Computed values

| Crystal | Symmetry | Case | Functional | Remark | Result | measured |
|---|---|---|---|---|---|---|
| FeLaO<sub>4</sub> | I4<sub>1</sub>/amd | - | r2SCAN+U | - | volume 15.0 A^3/atom | - |
| CuY<sub>3</sub>SiS<sub>7</sub> | P6<sub>3</sub> | p-type conduction | r2SCAN+SOC | - | Seebeck coefficient at 300 K and a carrier concentration of 1e+18 cm⁻³ 580 uV/K; Seebeck coefficient at 300 K and a carrier concentration of 1e+19 cm⁻³ 383 uV/K; Seebeck coefficient at 300 K and a carrier concentration of 1e+20 cm⁻³ 196 uV/K; Seebeck coefficient at 300 K and a carrier concentration of 1e+21 cm⁻³ 55 uV/K | - |
| ordered Ta<sub>0.5</sub>Nb<sub>0.5</sub>Ge<sub>2</sub> | C2/m | - | DFT (r2SCAN) | - | wavelength at the reflectance minimum 610 nm; reflectance at the local minimum of the reflection spectrum 52 % | - |
| film of PbTiO<sub>3</sub>(100) [P4mm] on AlGaAs<sub>2</sub>(001) [P-4m2] [zincblende (100)] | - | - | r2SCAN+rVV10 with HSE06 band edges | - | VBM of the film relative to the substrate -1.60 eV; CBM of the film relative to the substrate -0.490 eV | - |
| TiIn<sub>2</sub>FeO<sub>6</sub> | P1 | - | r2SCAN+U | - | net spin moment 0.00 μ_B/atom | - |
| RbTl2Sn2I7 | Imm2 | - | r2SCAN+rVV10 | - | heat of formation -0.73 eV/atom | - |
| SnTi<sub>4</sub>AgC<sub>2</sub> | P-6m2 | on the lattice of MgTi4SnC2 | DFT (r2SCAN) | - | ρ(300 K) 42.0 μΩ cm | - |
| beta-CoB<sub>4</sub>O<sub>7</sub> | - | spins ferromagnetic | hybrid DFT (HSE06) | - | largest single-site spin moment (m<sub>max</sub>) 2.744 μB | - |
| AgYSeS | P2<sub>1</sub> | - | r2SCAN+SOC | - | intrinsic Seebeck coefficient at 900 K -115 uV/K | - |
| Ba4TiIrO8 | Cmmm | - | DFT (r2SCAN) | - | maximum local magnetic moment 0.45 μB; spontaneous magnetization 0.00 T; energy by which FM order is favored over the best competing order -1 meV per magnetic atom | - |
| GaMg<sub>3</sub>Ba | P2<sub>1</sub>/m | - | DFT (r2SCAN) | - | single-crystal elastic constant C46 -1.9 GPa | - |
| alpha-SrCN<sub>2</sub> | - | point defect V<sub>N</sub>, site 4c at 0.42 0.25 0.32 | r2SCAN with HSE06 band edges | - | unpaired-spin count for q = +1 0.00; unpaired-spin count for q = 0 1 | - |
| CuAl2-type FeGe<sub>2</sub> | - | - | DFT (r2SCAN) | without LO-TO splitting | ω<sub>max</sub>(Γ) 295 cm-1 | - |
| GaIn<sub>6</sub>N<sub>7</sub> | R3 | +2.4% uniaxial strain along [1-100], other dimensions held | DFT (r2SCAN) | - | elastic strain energy 6.120 meV per atom; uniaxial stress σ (positive in tension) 5.644 GPa | - |
| WAu<sub>2</sub>S<sub>4</sub> | I-42m | - | DFT (r2SCAN) | - | directionally averaged hole effective mass (harmonic mean) 0.589 mₑ | - |
| C<sub>16</sub>H<sub>19</sub>NO<sub>3</sub>S | P1 | - | r2SCAN+rVV10 | - | heat of formation -0.20 eV/atom | - |
| ZrNbGe | Pnma | - | DFT (r2SCAN) | - | perceptual lightness L* 76; a* 0.00; CIE b* 4; chroma C* 4 | - |
| UCl3F | #12 | - | r2SCAN+rVV10 | - | 6d orbital population per U atom (occupied states) 1.5; VBM-referenced center of mass of the occupied U 6d partial DOS -4.43 eV; 5f orbital population per U atom (occupied states) 2.8; VBM-referenced center of mass of the occupied U 5f partial DOS -0.96 eV; 3p orbital population per Cl atom (occupied states) 5.2; VBM-referenced center of mass of the occupied Cl 3p partial DOS -3.13 eV | - |
| CuK<sub>2</sub>Rb<sub>3</sub>Sb<sub>2</sub> | R-3m | - | r2SCAN+rVV10 | - | average QTAIM atomic volume of Rb 31.5 Å^3; average QTAIM atomic volume of K 24.1 Å^3; average QTAIM atomic volume of Cu 26.2 Å^3; average QTAIM atomic volume of Sb 62.2 Å^3 | - |
| KZr2F8 | C2/m | - | DFT (r2SCAN) | - | product of resistivity and electron mean free path along the least favourable axis 522 ×10⁻¹⁶ Ω m²; current spin polarization 100 % | - |
| Bi<sub>2</sub>CuU | P4/nmm | (100) surface plane, 6.8 Å film | DFT (PBEsol) | not the ground state | near-Fermi-level density of states (DOS, window half-width ≈ 0.2 eV) 2.040 states/eV per atom; spin polarization near E<sub>F</sub> 76.78 %; largest single-site spin moment (m<sub>max</sub>) 2.232 μB | - |
| FeMn<sub>3</sub>S<sub>4</sub> | P-43m | - | DFT (r2SCAN) | - | on-site magnetic moment m_Fe -3.01 μB; on-site magnetic moment m_S -0.03 μB | - |
| GePb2SiC3Sn | P1 | - | HSEsol | - | directionally averaged hole effective mass (harmonic mean) 0.241 mₑ; formation energy referenced to the Cm phases of GeSi<sub>3</sub>C<sub>3</sub>Sn and GePb<sub>3</sub>C<sub>3</sub>Sn -4.829 meV per atom | - |
| Na<sub>3</sub>BP<sub>2</sub> | P2<sub>1</sub>/c | compare: mixture | RPBE | - | RPBE equilibrium volume 24.45 A^3/atom; RPBE formation energy -0.371 eV/atom | volume = 23.12 Å³/atom (diffraction) |